First-principles data

Q: What does r2SCAN meta-GGA give for GaZnPtRh (space group #47)?
A: The ΔE_hull is 37 meV per atom, the E_coh is 4.51 eV atom⁻¹, the total DOS at the Fermi energy is 0.21 per eV per atom, the bare electronic specific heat coefficient γ is 2.04 mJ/(mol K²), the ρ is 12.95 g/cm³ and the energy of formation including the spin-orbit interaction is -0.636 eV atom⁻¹.

Task: estimate the r2SCAN meta-GGA result for Al₁₆Ir₇Zr₆ (space group #225).
Answer: ΔE_hull 0.0 meV per atom, E_coh 5.82 eV atom⁻¹, total DOS at the Fermi energy 0.32 per eV per atom, bare electronic specific heat coefficient γ 22.0 mJ/(mol K²), ρ 8.32 g/cm³ and energy of formation including the spin-orbit interaction -0.941 eV atom⁻¹

Q: What does r2SCAN+rVV10 give for LaSeF (space group #62)?
A: The vib. entropy (50 K) is 14.7 J/(mol K), the vib. entropy (100 K) is 41.1 J/(mol K), the vib. entropy (200 K) is 81.3 J/(mol K), the vib. entropy (298 K) is 108.3 J/(mol K), the vib. entropy (600 K) is 159.0 J/(mol K) and the vib. entropy (1000 K) is 196.8 J/(mol K).

Task: estimate the r2SCAN+U result for Fe₄OF₆ (space group #137).
Answer: isochoric heat capacity C_V at T = 50 K 40 J/(mol K), isochoric heat capacity C_V at T = 100 K 117 J/(mol K), isochoric heat capacity C_V at T = 200 K 204 J/(mol K), isochoric heat capacity C_V at T = 298 K 236 J/(mol K), isochoric heat capacity C_V at T = 600 K 264 J/(mol K) and isochoric heat capacity C_V at T = 1000 K 271 J/(mol K)

Experimentally, Cu0.5Au0.5 (P4/mmm) has a heat capacity of 24.77 J/(mol K) (298.15 K, isothermal calorimetry). Experimentally, AuCu (ordered, face-centred tetragonal, P4/mmm) has a linear thermal expansion coefficient of 13.3 10⁻⁶/K (293 K).
Q: What does DFT (PBEsol) give for AuCu (space group P-6m2)?
A: The softest optical mode frequency at q = 0 (negative if unstable) is 96.78 1/cm, the mean coefficient of linear thermal expansion at T = 300 K is 15.23 ×10⁻⁶ K⁻¹, the linear thermal expansivity normal to the c-axis at 300 K is 17.75 ×10⁻⁶ K⁻¹, the α_c at 300 K is 10.18 ×10⁻⁶ K⁻¹, the Grüneisen parameter at 300 K is 2.767 and the C_p(300 K) is 50.62 J/(mol K).

Q: What does r2SCAN meta-GGA give for CoTeSe (space group #198)?
A: The ΔE_hull is 22 meV per atom, the E_coh is 3.40 eV atom⁻¹, the total DOS at the Fermi energy is 0.31 per eV per atom, the bare electronic specific heat coefficient γ is 2.19 mJ/(mol K²), the ρ is 7.62 g/cm³ and the energy of formation including the spin-orbit interaction is -0.225 eV atom⁻¹.

Q: What does r2SCAN meta-GGA give for ZnCaSi₂ (space group #63)?
A: The ΔE_hull is 89 meV per atom, the E_coh is 3.53 eV atom⁻¹, the total DOS at the Fermi energy is 0.26 per eV per atom, the bare electronic specific heat coefficient γ is 2.48 mJ/(mol K²) and the ρ is 3.53 g/cm³.

Task: estimate the PBEsol+DMFT result for RhPtB₂ (space group #119) (P = 3 GPa).
Answer: Sommerfeld constant 5.360 mJ/(mol K²)

Q: What does r2SCAN meta-GGA give for Cd₂Ag₃Ba (space group #191)?
A: The ΔE_hull is 5 meV per atom, the E_coh is 2.35 eV atom⁻¹, the total DOS at the Fermi energy is 0.39 per eV per atom, the bare electronic specific heat coefficient γ is 5.46 mJ/(mol K²) and the ρ is 7.87 g/cm³.

Task: estimate the r2SCAN+U+rVV10 result for Fe₂CsCl₈ (space group #12).
Answer: ΔE_hull 104 meV per atom, total DOS at the Fermi energy 0.12 per eV per atom, bare electronic specific heat coefficient γ 3.0 mJ/(mol K²) and ρ 2.62 g/cm³

Q: What does r2SCAN meta-GGA give for Ba2CaOsO6 (space group Fm-3m)?
A: The ΔE_hull is 0.0 meV per atom, the E_coh is 5.67 eV atom⁻¹, the total DOS at the Fermi energy is 0.52 per eV per atom, the bare electronic specific heat coefficient γ is 12.2 mJ/(mol K²), the ρ is 6.82 g/cm³ and the energy of formation including the spin-orbit interaction is -2.537 eV atom⁻¹.

Task: estimate the PET-OMAD-S (machine-learned potential) result for NiHfGe (space group #62).
Answer: softest optical mode frequency at q = 0 (negative if unstable) 81.10 1/cm, mean coefficient of linear thermal expansion at T = 300 K 8.864 ×10⁻⁶ K⁻¹, Grüneisen parameter at 300 K 1.620, C_p(300 K) 71.31 J/(mol K) and S at 298.15 K 98.49 J/(mol K)

As measured, NiNbP2 (Pnma) has a density of 6.25 g/cm³ (orthorhombic, directly measured density).
Q: What does r2SCAN meta-GGA give for NiNbP₂ (space group #62)?
A: The ΔE_hull is 11 meV per atom, the E_coh is 5.27 eV atom⁻¹, the total DOS at the Fermi energy is 0.31 per eV per atom, the bare electronic specific heat coefficient γ is 2.96 mJ/(mol K²) and the ρ is 6.46 g/cm³.

Q: What does DFT (PBEsol) give for HfTeH₂ (space group #160)?
A: The softest optical mode frequency at q = 0 (negative if unstable) is 138.5 1/cm, the mean coefficient of linear thermal expansion at T = 300 K is 7.848 ×10⁻⁶ K⁻¹, the linear thermal expansivity normal to the c-axis at 300 K is 7.718 ×10⁻⁶ K⁻¹, the α_c at 300 K is 8.109 ×10⁻⁶ K⁻¹, the Grüneisen parameter at 300 K is 1.249 and the C_p(300 K) is 61.08 J/(mol K).

Q: What does r2SCAN+rVV10 give for Rb3Au3Sb2 (space group R-3m)?
A: The isochoric heat capacity C_V at T = 50 K is 134.4 J/(mol K), the isochoric heat capacity C_V at T = 100 K is 175.2 J/(mol K), the isochoric heat capacity C_V at T = 200 K is 192.8 J/(mol K), the isochoric heat capacity C_V at T = 298 K is 196.0 J/(mol K), the isochoric heat capacity C_V at T = 600 K is 198.4 J/(mol K) and the isochoric heat capacity C_V at T = 1000 K is 199.2 J/(mol K).

Task: estimate the r2SCAN meta-GGA result for zinc blende SiGe (P = 6 GPa).
Answer: mean coefficient of linear thermal expansion at T = 300 K 2.614 ×10⁻⁶ K⁻¹, Grüneisen parameter at 300 K 0.496, C_p(300 K) 41.94 J/(mol K) and S at 298.15 K 47.58 J/(mol K)